r2SCAN+rVV10 predicts that CuRb₂Fr₂O₂ (C2/m) has a bare conduction-electron plasma energy Ep of 1.49 eV, a lowest bare plasma energy over all polarisations of 0.26 eV, a lowest plasmon energy of 1.11 eV, an interband transition threshold of 2.94 eV, an optical transparency window width ΔE above the plasmon of 1.84 eV and an αs (opaque sample) of 81 %.
Measurements on Li2ZnSnSe4 (Pc) find a volume of 24.45 Å³/atom (296 K, diffraction). MS2 gives Li2ZnSnSe4 (Pc) an atomic volume of 24.7 Å^3/atom.